Simulation summary

In2AsSb (space group R-3m)
functional: PET-OMAD-S (machine-learned potential)
atomic volume: 25.0 Å³/atom

KNaPtP2 (space group No. 63)
functional: r2SCAN
atomic volume: 23.0 Å³/atom

BaSr3Hg4In4 (space group No. 6)
functional: BEEF-vdW
atomic volume: 31.9 Å³/atom

Ba2AuSb (space group Fm-3m)
functional: PBEsol+D3
atomic volume: 33.0 Å³/atom

MgTi4Co5 (space group No. 123)
functional: MS1
remark: doubtful
atomic volume: 13.6 Å³/atom

YSc2Ge (space group No. 63)
functional: r2SCAN
atomic volume: 24.2 Å³/atom

B2 ErSb
functional: r2SCAN+rVV10
atomic volume: 26.1 Å³/atom
experiment: ErSb (Fm-3m): volume 28.46 Å³/atom (diffraction)

BTe (space group No. 42)
functional: rVV10
atomic volume: 21.6 Å³/atom

Rb2Na2ThS4 (space group C2/m)
functional: r2SCAN+rVV10
atomic volume: 27.9 Å³/atom

Ca3Al3Sn2NbO14 (space group No. 150)
functional: PBEsol
atomic volume: 12.6 Å³/atom

Ti2Pt2GeSi (space group No. 160), -0.75% uniaxial strain along [0001]
functional: r2SCAN
atomic volume: 17.1 Å³/atom

Li4P2O7 (space group P-1)
functional: r2SCAN
atomic volume: 10.9 Å³/atom
experiment: Li4P2O7 (P21/c): volume 10.96 Å³/atom (diffraction)

Y3Pt (space group Cmcm), at 6 GPa
functional: PET-MAD-S 1.6 (machine-learned potential)
atomic volume: 25.1 Å³/atom

AlCr4Te8 (space group F-43m)
functional: r2SCAN+rVV10
atomic volume: 27.3 Å³/atom

antiperovskite La3InO
functional: r2SCAN
atomic volume: 26.4 Å³/atom

MgCdGe2O4 (space group No. 25)
functional: MACE-MPA-0 (machine-learned potential)
atomic volume: 15.5 Å³/atom

Sc4Os7Ge6 (space group Im-3m)
functional: r2SCAN
atomic volume: 15.8 Å³/atom

CuHg2GaTe4 (space group No. 121)
functional: PET-OMat-S (machine-learned potential)
atomic volume: 32.3 Å³/atom

Mg3S2Te (space group No. 164), -3% uniaxial strain along [11-20]
functional: HSE06
atomic volume: 19.8 Å³/atom

Sr4GeSeI2 (space group No. 10)
functional: PET-OMat-S (machine-learned potential)
atomic volume: 37.5 Å³/atom

Cd3ZnS4 (space group No. 25)
functional: vdW-DF-cx
atomic volume: 23.8 Å³/atom

Au2GaSb (space group No. 160)
functional: HSE06
atomic volume: 21.4 Å³/atom

RuPSe (space group No. 14)
functional: r2SCAN
atomic volume: 16.4 Å³/atom

NbTaAl (space group No. 74)
functional: HSE06
atomic volume: 17.5 Å³/atom